At the WC level, HfHgCu4 in F-43m, #216 shows a calculated electronic band gap of 0.00 eV.

At the HSE06+D3(BJ) level, TiTa2SnS8 in P2/m, #10 shows a DOS near EF (about ±0.4 eV) of 0.319 states/eV per atom.

At the HSE06 hybrid DFT level, a N_Se center in As2Se3 in P-1, #2 (site 2i at 0.32 0.78 0.89) (remark: further charges may be stable) shows a (+1/0) level relative to the valence band maximum of 0.01 eV, a (+1/0) level's depth below the conduction band minimum of 1.89 eV, a (0/-1) level relative to the valence band maximum of 0.32 eV and a (0/-1) level's depth below the conduction band minimum of 1.58 eV.

According to r2SCAN meta-GGA, AlMo3N5 in Cmcm has a density of 7.05 g/cc, an E_hull (compound itself excluded from the hull) of 48 meV/atom, a cohesive energy of the solid of 5.69 eV/atom and a Fermi-level density of states of 0.07 per eV per atom.

At the r2SCAN+rVV10 level, amorphous In–Ge–Te (20 at.% In, 17 at.% Ge and 63 at.% Te) (remark: a learned potential made the glass; this method failed its lab check; its conductivities tend to be low) shows a kAF (T = 100 K) of 0.129 W/(m K), a kAF (T = 150 K) of 0.134 W/(m K), a kAF (T = 200 K) of 0.136 W/(m K), a kAF (T = 250 K) of 0.137 W/(m K), a kAF (T = 400 K) of 0.138 W/(m K) and a kAF (T = 500 K) of 0.138 W/(m K).

At the DFT (PBEsol) level, NaLiIn2O4 in I-4, #82 shows a shear sound speed (polycrystalline) of 2.130 km/s and a Debye temperature ΘD from the average sound velocity of 293.6 K.

According to r2SCAN+U+rVV10, Au2VBr6 in C2/c has a principal EFG component Vzz at the V site of 5.52 ×10²¹ V/m², an electric field gradient asymmetry η at the vanadium nucleus of 0.39, a magnitude of the V quadrupole coupling constant of 6.94 MHz and a highest V NQR frequency of 1.46 MHz.

At the r2SCAN+U level, Bi12VO20 in I23 (at 300 K) (remark: metallic, and in good metals electrons carry most of the heat; the lattice part leaves out scattering by electrons, so may be too high) shows a phonon thermal conductivity of 0.93 W/(m K), an isotope-pure lattice thermal conductivity (LTC) of 0.93 W/(m K), a lattice thermal conductivity κL for 100 nm grains of 0.83 W/(m K), a thermal diffusivity due to phonons of 0.43 mm²/s, a constant-volume heat capacity of 2.14 MJ/(m³ K) and a specific-heat-weighted anharmonic phonon linewidth in percent of frequency of 5.0.

According to HSE06+D3, Kr in P6_3/mmc, #194 (at 1 GPa) has a calculated smallest direct gap of 8.754 eV. As measured, Kr (Fm-3m) at ambient pressure has a band gap of 11.59 eV.

At the r2SCAN with HSE06 band edges level, Al on Hf's site in Hf2(CN2)N2 in P-3m1 (in equilibrium with the phases into which the crystal would decompose) shows a defect formation energy at mid-gap of 1.36 eV.

According to r2SCAN meta-GGA, SrPt2ZnGa2 in P-3m1, #164 has a shear modulus of 28.4 GPa, a Young's modulus (Y) of 77.1 GPa, a Poisson's ratio of 0.36, a density of 9.70 g/cc, a bulk modulus of 85.3 GPa and a universal anisotropy index A^U of 1.9.

According to r2SCAN+rVV10 shifted to the HSE06 gap, Sr4AsPCl2 in P2/m, #10 has a long-wavelength limit of the optical refractive index n∞ of 2.28, an ion-clamped dielectric constant of 5.19, a refractive index n (λ = 589 nm) of 2.62, a zero-frequency electronic birefringence Δn(0) of 0.019, an optical anisotropy Δn (589 nm) of 0.173 and an energy at which direct absorption first reaches 1 per micrometre of 2.22 eV.

According to r2SCAN+rVV10, Sr2In3Bi3 in Pmmm, #47 has an atomic volume of 30.1 Å^3/atom.

At the WC level, AuBiAs in P213 shows a DOS near EF (about ±0.4 eV) of 0.443 states/eV per atom.

According to r2SCAN meta-GGA, YHPo in P-6m2, #187 has an E above hull of 0.0 meV/atom, a cohesive energy of the solid of 3.98 eV/atom, a density of 7.93 g/cc and a formation energy E_f calculated with spin–orbit coupling (SOC) of -1.038 eV/atom.

At the r2SCAN+rVV10 level, NpPuBr6 in C2/m, #12 shows an atomic volume of 35.8 Å^3/atom.

According to r2SCAN meta-GGA, ErPdSb in F-43m has a conduction-band effective mass of 0.54 mₑ.

At the r2SCAN meta-GGA level, MnFePt6 in P4/mmm, #123 (remark: metallic, and in good metals electrons carry most of the heat) shows a Pugh's ratio B/G of 2.54, a longitudinal sound velocity of 4.49 km/s, a shear-wave speed cs of 2.28 km/s, a Debye velocity of 2.56 km/s, a Debye temperature θD of 310 K and a minimum lattice thermal conductivity κ_min of 0.83 W/(m K).

At the PET-OMat-S (machine-learned potential) level, Nb3IrRu2 in P4/mmm, #123 shows a wavenumber of the lowest-lying optical phonon at the Brillouin zone centre (negative if imaginary) of 55.76 1/cm.

At the PET-OMAD-S+D3(BJ) (machine-learned potential) level, RbKBaSrBr6 in R3, #146 shows a formation enthalpy of -2.22 eV/atom.

At the r2SCAN meta-GGA level, V2ZnAl in P4/mmm, #123 shows an Al–Al nearest-neighbor distance of 2.67 angstrom, a V–V nearest-neighbor distance of 2.67 angstrom and a Zn–Zn nearest-neighbor distance of 2.67 angstrom.

According to mBEEF, Ag2GaBSe4 in I-4, #82 has a conduction-band effective mass of 0.14 mₑ.

According to r2SCAN+rVV10, Cs4U(SCN)8 in P4/n, #85 has a mass-specific isochoric heat capacity at 298 K of 0.444 J/(g K).

According to r2SCAN+rVV10, BaAgBiSe3 in P2_1/m, #11 has an average vibrational frequency of the silver atoms of 79 1/cm, an average vibrational frequency of the barium atoms of 81 1/cm, an average vibrational frequency of the bismuth atoms of 72 1/cm and an average vibrational frequency of the selenium atoms of 121 1/cm.

According to r2SCAN meta-GGA, Fr2MoAgCl6 in Fm-3m, #225 has an atomic volume of 28.6 Å^3/atom.

At the r2SCAN meta-GGA level, Ba8Y3Pt4O18 in Pm-3m, #221 shows an oxygen 2p occupation number per atom of 5.1 and an occupied O 2p band centre relative to EF of -3.26 eV.

At the r2SCAN meta-GGA level, the (10-10) facet of Ti6InSb2 in P-62m, #189 (18.8 Å film) shows a nearest-neighbor distance averaged over all atoms of 2.759 angstrom, a separation of the film's two opposite outermost atomic planes of 17.06 angstrom and a closest atom–atom distance of 2.658 angstrom.

According to DFT (PBEsol), Ga5PAs4 in I-4 has a mh* (harmonic average over directions) of 0.100 mₑ, a GH of 45.12 GPa, an isotropic Young's modulus in the Voigt–Reuss–Hill (VRH) scheme of 112.0 GPa, an elastic stiffness c11 of 123.7 GPa and an elastic stiffness c12 of 41.93 GPa.

According to r2SCAN meta-GGA, CaZn4Si3 in P4/mmm, #123 has an interband imaginary permittivity ε″ at 0.5 eV of 45, an interband imaginary permittivity ε″ at 0.75 eV of 20, an interband imaginary permittivity ε″ at 1 eV of 9.9, an interband imaginary permittivity ε″ at 1.25 eV of 9.3, an interband imaginary permittivity ε″ at 1.5 eV of 16 and an interband imaginary permittivity ε″ at 2 eV of 29.

At the r2SCAN meta-GGA level, Sc2RhPdAl4 in Amm2, #38 shows an atomic volume of 17.1 Å^3/atom.

According to r2SCAN+rVV10, the (102) facet of NbV3O10 in P-4m2, #115 (outermost layer 2 O (out of VO3), subsurface V, O (out of VO), NbO (out of NbO3) and 2 O, from the bulk band edges) has a surface EA of 5.79 eV.

According to r2SCAN meta-GGA, LaCuZn in C2/m, #12 has a principal EFG component Vzz at the La site of -4.78 ×10²¹ V/m², an electric field gradient asymmetry η at the lanthanum nucleus of 0.65, a magnitude of the La quadrupole coupling constant of 23.8 MHz, a highest La NQR frequency of 4.88 MHz, a principal EFG component Vzz at the Cu site of 7.34 ×10²¹ V/m² and an electric field gradient asymmetry η at the copper nucleus of 0.21.